* Cd5Hg3Te8 [Pm], +1.5% biaxial strain in the (010) plane: LDA mean atomic volume 33.8 Å3/atom
* Ni3Pd3Ge2As [#189]: LDA mean atomic volume 12.8 Å3/atom
* KNbS2 [#194], temperature: 300, bands: hse06, carriers: holes, doping: 19: AMSET (r²SCAN's bands fitted to HSE06's, with spin-orbit coupling) hole mobility at room temperature (AMSET) 177 cm2/V·s, AMSET hole mobility along the second-best axis at room temperature 155 cm2/V·s, ratio of POP to total scattering rate for holes in the pristine crystal at room temperature 97 %, hole POP scattering rate at room temperature (undoped crystal) 17.9 per ps, μh (p = 10¹⁹ cm⁻³, 300 K, AMSET) 128 cm2/V·s, p-type conductivity at p = 10¹⁹ cm⁻³ and 300 K (AMSET) 205 S/cm
* HfBeB [#194]: r²SCAN ρ_calc 9.78 g cm⁻³, cohesive energy of the solid 6.10 eV/atom, density of states at the Fermi energy 0.32 per eV per atom
* LaCdAsI2 [#160]: r²SCAN+rVV10 conduction-band density of states effective mass 3.33 m₀, minimum directional electron effective mass 1.11 m₀, largest principal value of the conduction-band effective mass tensor 1.99 m₀, interband spacing to the next-higher band at the electron band edge 0.80 eV, hole density-of-states effective mass 4.29 m₀, hole effective mass in the lightest direction 1.70 m₀
* La4PaRu2 [#15]: r²SCAN theoretical energy gap 0.00 eV
* LiSn [#139]: r²SCAN total magnetic moment per atom 0.00 μB per atom
* CaAs [P-62m]: r²SCAN+rVV10 theoretical energy gap 0.07 eV
* ordered In0.5Al0.5S [#15]: r²SCAN+rVV10 ρ_calc 3.60 g cm⁻³, energy relative to competing phases 62 meV per atom, cohesive energy of the solid 4.08 eV/atom
* BiOI [#12]: r²SCAN+D4 mean atomic volume 27.3 Å3/atom [experiment: BiOI (P4/nmm): volume 24.16 Å³/atom (diffraction)]
* Nb3Co2Rh4B6 [#1]: r²SCAN ρ_calc 9.05 g cm⁻³, cohesive energy of the solid 6.39 eV/atom, density of states at the Fermi energy 0.33 per eV per atom
* SrMn3O4 [Pmn21], transition: Curie: r²SCAN+U fit to orders paramagnetic Curie temperature θp by total-energy mapping of magnetic orders -571 K
* Z-phase CrNbN: r²SCAN largest atomic magnetic moment 1.33 μ_B, Js 0.00 T, modulus of the electron spin polarization P(EF) 0.0 %, energetic preference for ferromagnetism over the lowest-lying alternative ordering -50 meV per magnetic atom
* Cs2FeO4 [Pnma]: r²SCAN+U (remark: the magnetic order is undecided) largest atomic magnetic moment 1.43 μ_B, Js 0.00 T, energetic preference for ferromagnetism over the lowest-lying alternative ordering 0.0 meV per magnetic atom
* lacunar spinel GaV4Se8 [#160]: PBE ρ_calc 5.65 g cm⁻³, cohesive energy of the solid 4.20 eV/atom
* Mo2ZrCN2 [#156]: r²SCAN+SOC heat of formation -0.59 eV/atom